Calculated properties

SrI2 (Pnma) / HSE06 / theoretical band gap: 4.4 eV
cubic Bi1 Br3 Ca3 (#221) / HSE06 / theoretical band gap: 2.4 eV
triclinic Cs1 F1 O3 W1 (#1) / HSE06 / theoretical band gap: 3.2 eV
triclinic Bi1 Li5 O5 (#2) / HSE06 / theoretical band gap: 3.3 eV
tetragonal Al3 B1 N2 P2 (#115), uniaxially strained by +2.4% along [001], zero transverse strain / HSE06 / theoretical band gap: 1.0 eV
orthorhombic Cl1 I1 Sn1 (#31) / HSE06 / theoretical band gap: 3.1 eV
InAl2PAs2 (I-4m2), +1.5% biaxial strain in the (001) plane, other dimensions held / r2SCAN / theoretical band gap: 1.6 eV
tetragonal Au1 Bi2 I3 O2 (#129) / HSE06 / theoretical band gap: 1.1 eV
Ga1 Sb3 Se4 Te2, two-dimensional crystal, biaxial strain ε_∥ = -0.5% / HSE06@PBE (remark: doubtful: the k-points may have missed a band edge, or a crossing of bands) / theoretical band gap: 0.9 eV
tetragonal Bi1 F5 Rb2 (#99) / G0W0 with spin-orbit coupling / theoretical band gap: 7.2 eV
orthorhombic H4 Mg2 Ru1 (#63) / HSE06 / theoretical band gap: 1.6 eV
monoclinic Cr1 Mn3 P4 (#6) / PBE / theoretical band gap: 0.0 eV
orthorhombic Rb1 Se1 Tl1 (#62) / HSE06 / theoretical band gap: 2.0 eV
trigonal Au3 Rb1 Te2 (#164) / r2SCAN+rVV10 / theoretical band gap: 1.5 eV
ZrC (Immm) / r2SCAN / theoretical band gap: 0.0 eV
orthorhombic Be1 N1 Na1 (#64) / r2SCAN / theoretical band gap: 1.7 eV
tetragonal F5 Rb1 Sn2 (#139) / HSE06 / theoretical band gap: 4.2 eV
rhombohedral Al8 Th1 U3 (#160) / r2SCAN / theoretical band gap: 0.0 eV
trigonal B4 Lu3 Pu2 (#164) / PBE / theoretical band gap: 0.0 eV
cubic ScN / SCAN / theoretical band gap: 0.3 eV; vs experimental value: band gap = 1.2 eV (rock salt, ARPES)
alpha-quartz BeF2 / GW (G₀W₀@PBEsol) / theoretical band gap: 13.2 eV
half-Heusler YNiSb / PBE+SOC / theoretical band gap: 0.3 eV
trigonal N1 Ti1 W1 (#156), fixed TiWC cell / PBE / theoretical band gap: 0.0 eV
Rh4Ga (I4/m) / PBE / theoretical band gap: 0.0 eV
orthorhombic Br5 In4 Na1 (#71) / r2SCAN+rVV10 / theoretical band gap: 0.8 eV
Li8HfO6 (R-3) / HSE06 / theoretical band gap: 7.2 eV
(11-20)-oriented rhombohedral ordered Mg0.5Cd0.5Te surface (#160), 7.0 Å slab / HSE06 / theoretical band gap: 2.6 eV
α-Si3N4, uniaxially strained by -1% along [11-20] / PBE / theoretical band gap: 4.8 eV; vs experimental value: unstrained Si3N4 (P31c): optical gap = 5.6 eV (powder, diffuse reflectance edge)
orthorhombic O3 Pd1 V1 (#63) / HSE06 / theoretical band gap: 2.1 eV
anatase-type SnO2 / HSE06 / theoretical band gap: 3.2 eV; vs experimental value: SnO2 (rutile, P42/mnm): band gap = 3.7 eV
NbI2Br2 (C2/m) / HSE06 / theoretical band gap: 0.7 eV
tetragonal Mn1 N1 Si1 Th1 (#129) / r2SCAN+rVV10 / theoretical band gap: 0.0 eV